Simulation summary

| Compound | Space group | Method | Result | experimental value |
|---|---|---|---|---|
| Cr5C2 | C2/c | DFT-r2SCAN | shear modulus 135 GPa; Young's modulus 321 GPa; Poisson ratio 0.19; density 6.96 g/cm³; hydrostatic bulk modulus 167 GPa; universal anisotropy index 0.58 | - |
| ErVB4 | Pbam | DFT-r2SCAN | shear modulus 210 GPa; Young's modulus 478 GPa; Poisson ratio 0.14; density 7.38 g/cm³; hydrostatic bulk modulus 219 GPa; universal anisotropy index 0.15 | - |
| AgGe23O47 | Pm | DFT-r2SCAN | shear modulus 131 GPa; Young's modulus 332 GPa | - |
| CsNi2CoO6 | Cmcm | r²SCAN+U | shear modulus 34 GPa; Young's modulus 89 GPa | - |
| MgIrGa2 | Cmcm | DFT-r2SCAN | shear modulus 36.5 GPa; Young's modulus 98.0 GPa; Poisson ratio 0.34; density 8.84 g/cm³; hydrostatic bulk modulus 103 GPa; universal anisotropy index 3.0 | - |
| Li2PdGe | F-43m | r²SCAN+rVV10 | shear modulus 39 GPa; Young's modulus 103 GPa | - |
| Ti3Al | Pmmn | DFT-r2SCAN | shear modulus 68.7 GPa; Young's modulus 170 GPa; Poisson ratio 0.24; density 4.24 g/cm³; hydrostatic bulk modulus 107 GPa; universal anisotropy index 0.14 | Ti3Al (P63/mmc): shear modulus = 59 GPa, Young's modulus = 145 GPa (polycrystal, 298 K, stoichiometric binary), Poisson's ratio = 0.31 (polycrystal, 298 K), density = 4.2 g/cm³, bulk modulus = 113 GPa |
| KZr2O2N | P63/mmc | DFT-r2SCAN | shear modulus 74 GPa; Young's modulus 189 GPa | - |
| quaternary Heusler MnCoNiGa | - | DFT-r2SCAN | shear modulus 95.8 GPa; Young's modulus 244 GPa; Poisson ratio 0.27; density 8.51 g/cm³; hydrostatic bulk modulus 180 GPa; universal anisotropy index 1.2 | - |
| Sr3AlSi3 | C2/m | DFT-r2SCAN | shear modulus 31.9 GPa; Young's modulus 77.1 GPa; Poisson ratio 0.21; density 3.38 g/cm³; hydrostatic bulk modulus 43.1 GPa; universal anisotropy index 0.37 | - |
| Ti4V3Cr5 | Amm2 | DFT-r2SCAN | shear modulus 38.9 GPa; Young's modulus 106 GPa; Poisson ratio 0.36; density 6.04 g/cm³; hydrostatic bulk modulus 130 GPa; universal anisotropy index 0.23 | - |
| KCdAu3(CN)6 | P312 | DFT-r2SCAN | shear modulus 8.6 GPa; Young's modulus 23.3 GPa; Poisson ratio 0.36; density 4.46 g/cm³; hydrostatic bulk modulus 14.7 GPa; universal anisotropy index 11 | - |
| La2Pd4AlGe3 | P-4m2 | DFT-r2SCAN | shear modulus 38.2 GPa; Young's modulus 103 GPa; Poisson ratio 0.35; density 8.10 g/cm³; hydrostatic bulk modulus 116 GPa; universal anisotropy index 0.74 | - |
| YMn2GeSi | I4mm | DFT-r2SCAN | shear modulus 59.8 GPa; Young's modulus 147 GPa; Poisson ratio 0.23; density 5.72 g/cm³; hydrostatic bulk modulus 90.5 GPa; universal anisotropy index 0.03 | - |
| BaV13O18 | P1 | r²SCAN+U | shear modulus 84.4 GPa; Young's modulus 214 GPa; Poisson ratio 0.27; density 5.24 g/cm³; hydrostatic bulk modulus 155 GPa; universal anisotropy index 0.33 | - |
| EuFe2Si2 | I4/mmm | DFT-r2SCAN | shear modulus 64.7 GPa; Young's modulus 157 GPa; Poisson ratio 0.21; density 6.51 g/cm³; hydrostatic bulk modulus 90.7 GPa; universal anisotropy index 0.32 | - |
| Os3Sn7 | Im-3m | DFT-r2SCAN | shear modulus 37.4 GPa; Young's modulus 103 GPa; Poisson ratio 0.37; density 11.1 g/cm³; hydrostatic bulk modulus 133 GPa; universal anisotropy index 1.3 | - |
| La2GeN | Cmcm | DFT-r2SCAN | shear modulus 46.0 GPa; Young's modulus 115 GPa; Poisson ratio 0.25; density 6.62 g/cm³; hydrostatic bulk modulus 73.5 GPa; universal anisotropy index 0.33 | - |
| La8RuAg2C | P-1 | DFT-r2SCAN | shear modulus 14.3 GPa; Young's modulus 38.0 GPa; Poisson ratio 0.33; density 6.46 g/cm³; hydrostatic bulk modulus 36.0 GPa; universal anisotropy index 0.37 | - |
| BaTb2Te4 | Pnma | r²SCAN+rVV10 | shear modulus 22.5 GPa; Young's modulus 57.8 GPa; Poisson ratio 0.28; density 6.46 g/cm³; hydrostatic bulk modulus 44.1 GPa; universal anisotropy index 0.12 | - |
| Mn2TaSi | Fm-3m | DFT-r2SCAN | shear modulus 129 GPa; Young's modulus 331 GPa; Poisson ratio 0.29; density 10.7 g/cm³; hydrostatic bulk modulus 258 GPa; universal anisotropy index 0.12 | - |
| Sc5GeSe5 | C2/m | DFT-r2SCAN | shear modulus 50 GPa; Young's modulus 123 GPa | - |
| Ti3NiIr2Ga3 | P-62m | DFT-r2SCAN | shear modulus 96.5 GPa; Young's modulus 247 GPa; Poisson ratio 0.28; density 10.1 g/cm³; hydrostatic bulk modulus 188 GPa; universal anisotropy index 0.04 | - |
| Sc2Pd2In | P4/mbm | DFT-r2SCAN | shear modulus 41.0 GPa; Young's modulus 109 GPa; Poisson ratio 0.33; density 7.31 g/cm³; hydrostatic bulk modulus 108 GPa; universal anisotropy index 0.06 | - |